compound; space group; case; method; remark; result; experiment
Sb₄O₅I₂; P2₁/c; -; r2SCAN+D4; -; "rigidity modulus 18 GPa; Young modulus 47 GPa"; -
AlNiDy₃S₇; P6₃; -; DFT-r2SCAN; -; "rms atomic displacement of dysprosium per Cartesian direction at 298 K 0.089 angstrom; rms atomic displacement of nickel per Cartesian direction at 298 K 0.090 angstrom; rms atomic displacement of aluminum per Cartesian direction at 298 K 0.086 angstrom; rms atomic displacement of sulfur per Cartesian direction at 298 K 0.087 angstrom"; -
Sc₆As₅S; C2/m; -; DFT-r2SCAN; -; "Sc 3d contribution to N(EF) in states per eV per Sc atom 0.30; As 4s contribution to N(EF) in states per eV per As atom 0.001; As 4p contribution to N(EF) in states per eV per As atom 0.051; S 3p contribution to N(EF) in states per eV per S atom 0.032"; -
PtW₈; I4/mmm; -; WC; -; calculated E_gap 0.0 eV; -
Al₂Cu₂Sc; I4/mmm; -; DFT-r2SCAN; -; "Sc 3d electron count per atom (filled states) 1.8; normalized first moment of the occupied Sc 3d projected density of states about EF -1.68 eV; Cu 3d electron count per atom (filled states) 9.7; normalized first moment of the occupied Cu 3d projected density of states about EF -3.65 eV; Al 3p electron count per atom (filled states) 2.6; normalized first moment of the occupied Al 3p projected density of states about EF -3.38 eV"; -
Ga₈RhY₂; P4/mmm; -; DFT-r2SCAN; -; "C11 163 GPa; C12 37.9 GPa; C13 52.6 GPa; C33 160 GPa; C44 48.4 GPa; C66 38.5 GPa"; -
CdBaF₄; Cmc2₁; -; DFT-r2SCAN; -; calculated smallest direct gap 4.94 eV; -
SnCuPdMg₂Sb; R3m; -; r2SCAN+rVV10; -; "spectral width of the transparent region above the lowest plasmon frequency 0.00 eV; width of the energy window where the principal components of Re ε differ in sign 0.00 eV; C* value in CIELAB colour space 34; CIE L* 55; a* (CIE 1976 L*a*b*) 32; b* value -13"; -
W₄PCl₁₁; P1; -; r2SCAN+U+rVV10; -; "C11 19.7 GPa; C12 15.1 GPa; C13 9.7 GPa; C22 23.5 GPa; C23 11.5 GPa; C33 47.2 GPa"; -
Nb₂CTeSe; P3m1; -; DFT-r2SCAN; -; energy below which phonons contribute half of the electrical resistivity at 77 K 17 meV; -
IrSb₂; P2₁/c; -; DFT-r2SCAN; -; energy separation between the two highest valence bands 0.47 eV; -
LiAg2Ge; Fm-3m; -; DFT-r2SCAN; -; mean atomic volume 16 Å³ per atom; volume = 15.82 Å³/atom (diffraction)
Zr₃AlN₂; P6₃/mmc; (10-12) surface; r2SCAN+rVV10; -; specific surface energy 2.1 J/m^2; -
AuS2Br2; P-1; -; r2SCAN+rVV10; -; calculated E_gap 0.8 eV; -
C7H10O5; P21; -; GLLB-SC; -; calculated E_gap 7.2 eV; -
Zr5SiSb3; P63/mcm; dilute Co solute; DFT-r2SCAN; it replaces Si; "E_sol at the solubility limit -0.06 eV; relaxation volume ΔV_rel -2.5 Å³ per solute atom; magnetic moment of the solute atom 1.4 μB"; -
PuICl; P3m1; -; r2SCAN+rVV10; -; "R(450 nm) 11 %; R(550 nm) 10 %; R(633 nm) 12 %; R(650 nm) 13 %"; -
GaAl2P3; Imm2; -; DFT-r2SCAN; -; "lowest optical phonon frequency at Γ (imaginary shown as negative) 130.7 cm^-1; isotropic average of the lattice thermal conductivity tensor at 300 K 45.93 W/m·K; mean κ_lat of the monoisotopic crystal at T = 300 K 47.16 W/m·K"; -
Al₂Ag₂STe₃; P1; P1 ordering, 42% unlike pairs; SevenNet-0 (machine-learned potential); -; "VRH shear modulus G 12.22 GPa; VRH-averaged elastic modulus E 33.36 GPa; highest Γ-point phonon frequency of the simulation cell 389.4 cm^-1; energy difference ΔE with respect to the C2 ordered configuration 6.098 meV per atom; νH 0.365; vL (polycrystal) 3.420 km s⁻¹"; -
InIrSr₄; C2/c; -; DFT-r2SCAN; -; mean atomic volume 35 Å³ per atom; -
MgIrCuZn; F-43m; -; DFT-r2SCAN; -; "density of states at the Fermi level with spin-orbit coupling 0.34 per eV per atom; cohesive energy including spin-orbit coupling 3.57 eV atom⁻¹"; -
BaB₂O₄; R3c; (11-20) surface, outermost layer O, subsurface O and 2 Ba; DFT-r2SCAN; -; specific surface energy 0.7 J/m^2; -
Al₂Ti₈C₃N₃; P-3m1; -; DFT-r2SCAN; -; compression modulus 195 GPa; -
Zn₅MgCa₄; P4/mmm; -; DFT-r2SCAN; -; "ε2 at 0.5 eV excluding the intraband (Drude) term 63; ε2 at 0.75 eV excluding the intraband (Drude) term 26; ε2 at 1 eV excluding the intraband (Drude) term 12; ε2 at 1.25 eV excluding the intraband (Drude) term 8.4; ε2 at 1.5 eV excluding the intraband (Drude) term 7.1; ε2 at 2 eV excluding the intraband (Drude) term 8.8"; -
SrSe2; Pnma; -; r2SCAN+rVV10; -; "smallest selenium–selenium separation d_min 2.64 angstrom; distance between the nearest strontium and selenium atoms 3.11 angstrom"; -
BiBO3; P2/c; -; r2SCAN shifted to the HSE06 gap+SOC; -; "direct absorption onset at α = 1 μm⁻¹ 3.39 eV; calculated energy difference ΔE (absorption onset minus band gap) 0.14 eV; direct absorption onset at α = 10 μm⁻¹ 3.90 eV; optical absorption coefficient for vertical transitions at a wavelength of 589 nm 0.00 per μm; ideal PCE at 0.5 μm absorber thickness (direct transitions only) 1.7 %"; -
RhSn2; I4/mcm; +1% biaxial strain in the (001) plane; HISS; -; calculated E_gap 0.0 eV; unstrained RhSn2 (C16, I4/mcm): band gap = 0 eV (a metal, no gap)
Zn₂Si₂AsP₃; C2; -; DFT-r2SCAN; -; "electron effective mass at 7° from the c axis 0.31 m₀; electron effective mass along b 0.44 m₀; electron effective mass m* along a direction tilted 7° from the reciprocal axis a* 0.45 m₀"; -
Cu₂RhZr₃; Cmmm; -; DFT-r2SCAN; -; calculated E_gap 0.0 eV; -
MnZrGe₂; P4/nmm; -; DFT-r2SCAN; -; "bare conduction-electron plasma energy Ep 2.36 eV; minimum unscreened ħω_p over polarizations 2.17 eV; lowest plasmon energy ħω_pl 17.56 eV; fraction of incident sunlight absorbed by an opaque specimen 43 %; visible light transmittance of a 10 nm film 22 %; hyperbolic window width 0.00 eV"; -
KTl2TaSe4; I-42m; -; r2SCAN shifted to the HSE06 gap+SOC; -; "ordinary refractive index at 589 nm 2.95; refractive index along the c axis at 589 nm 2.65"; -
Co₃Fe₂Mn; P4/mmm; -; MACE-MPA-0 (machine-learned potential); -; "elastic constant C44 138.8 GPa; νH 0.286; vL (polycrystal) 6.469 km s⁻¹; polycrystalline shear wave velocity 3.544 km s⁻¹; Debye temperature ΘD from the average sound velocity 517.5 K"; -